{"compound": "AgSc4Zr", "space_group": "P4/mmm, tetragonal", "method": "optB88-vdW", "calculated E_gap [eV]": 0.00}
{"compound": "C3CaS6Ta6", "space_group": "C2/m, monoclinic", "method": "HSE06", "calculated E_gap [eV]": 0.00}
{"compound": "2H-WTe2", "space_group": "P63/mmc", "system": "-1.6% uniaxial strain along [0001]", "method": "rVV10", "calculated E_gap [eV]": 0.74, "lab value": "WTe2 (1T' monolayer, Pmn21): band gap = 0.06 eV (monolayer, film, ARPES)"}
{"compound": "MgMnO12V5", "space_group": "P1, triclinic", "method": "HSE06", "calculated E_gap [eV]": 1.79}
{"compound": "AlGaO3", "space_group": "R3c, rhombohedral", "method": "DD-r2SCANH with spin-orbit coupling", "calculated E_gap [eV]": 7.46, "lab value": "AlGaO3 (alloy, R-3c): band gap = 6.45 eV (film, XPS energy-loss onset)"}
{"compound": "cubic Y2O3", "space_group": "Ia-3", "method": "HSEsol", "calculated E_gap [eV]": 5.64, "lab value": "band gap = 5.5 eV"}
{"compound": "CaGeIr2Ti", "space_group": "I-4m2, tetragonal", "system": "(100) slab, slab thickness = 8.1 Å", "method": "HSE06", "calculated E_gap [eV]": 0.00}
{"compound": "BrI2K3", "space_group": "P-3m1, trigonal", "method": "HSE12", "calculated E_gap [eV]": 5.13}
{"compound": "AcCuOS", "space_group": "P4/nmm, tetragonal", "method": "HSE06", "calculated E_gap [eV]": 2.82}
{"compound": "ordered GaP0.25As0.75", "space_group": "I-42m, tetragonal", "method": "ωB97X", "calculated E_gap [eV]": 5.69, "lab value": "GaP0.25As0.75 (alloy, F-43m): band gap = 1.72 eV (film, photoluminescence)"}
{"compound": "zinc telluride (ZnTe)", "space_group": "P6422, hexagonal", "system": "(11-20)-plane biaxial strain: -2.4%", "method": "WC", "calculated E_gap [eV]": 0.24, "lab value": "unstrained ZnTe (F-43m): band gap = 2.26 eV (bulk)"}
{"compound": "AlAs5B2Ga2", "space_group": "Cm, monoclinic", "method": "HSE06", "calculated E_gap [eV]": 1.11}
{"compound": "Ac2CoO6Rh", "space_group": "P21/c, monoclinic", "method": "r2SCAN+U", "calculated E_gap [eV]": 0.00}
{"compound": "C36H34CoN2O6", "space_group": "P-1, triclinic", "method": "HSE06", "calculated E_gap [eV]": 2.65}
{"compound": "CdHg2S5Sn2", "space_group": "R3m, rhombohedral", "method": "WC", "calculated E_gap [eV]": 0.00}
{"compound": "CoNi5", "space_group": "C2/m, monoclinic", "system": "(001)-plane biaxial strain: +1%", "method": "PBEsol", "calculated E_gap [eV]": 0.00}
{"compound": "β-dialuminium titanium pentaoxide", "space_group": "Cmcm, orthorhombic", "system": "+2.4% strain along [010], no Poisson relaxation", "method": "B1WC", "calculated E_gap [eV]": 4.53}
{"compound": "CoO4Rb4", "space_group": "P-1, triclinic", "method": "r2SCAN+U", "calculated E_gap [eV]": 2.06}
{"compound": "lanthanum dititanate (La2Ti2O7)", "space_group": "C2/m, monoclinic", "method": "DD-r2SCANH with spin-orbit coupling", "calculated E_gap [eV]": 6.92, "lab value": "La2Ti2O7 (monoclinic perovskite, P21): band gap = 3.8 eV"}
{"compound": "C16H16N2S4", "space_group": "P-1, triclinic", "system": "at 4 GPa", "method": "rVV10", "calculated E_gap [eV]": 1.41}
{"compound": "ordered Sc0.5Al0.5N", "space_group": "P3m1, trigonal", "system": "-2.25% [11-20] uniaxial strain", "method": "GW (G0W0@r2SCAN)", "calculated E_gap [eV]": 4.46}
{"compound": "Pt2Rb4S2SeTe", "space_group": "Cm, monoclinic", "method": "PBEsol", "calculated E_gap [eV]": 0.99}
{"compound": "B2BaMnO5", "space_group": "P21/c, monoclinic", "method": "HSE06", "calculated E_gap [eV]": 4.23}